Computed values

According to r²SCAN, intermetallic TiTa2Rh9 (P4/mmm) has an absorption cross section per particle volume (C_abs/V) for a small sphere immersed in water, 400 to 700 nm of 6.4 μm²/μm³ and an absorption cross section per particle volume (C_abs/V) for a small sphere immersed in water, 700 to 1350 nm of 3.4 μm²/μm³. According to r2SCAN+U, MgVF5 (P21/c) has an E_VBM − E_VBM(opposite spin) of 3.20 eV and an onset of opposite-spin states above the bottom of the conduction band of 1.26 eV. At the vdW-DF3-opt2 level, PbSe (P63/mmc) shows a volume per atom of 29.2 Å^3/atom. Experiment gives PbSe (Fm-3m) a volume of 28.67 Å³/atom (298 K, diffraction). At the r2SCAN+rVV10 level, the strontium iodide SrI2 (Pnma) shows an effective mass of electrons of 0.74 mₑ.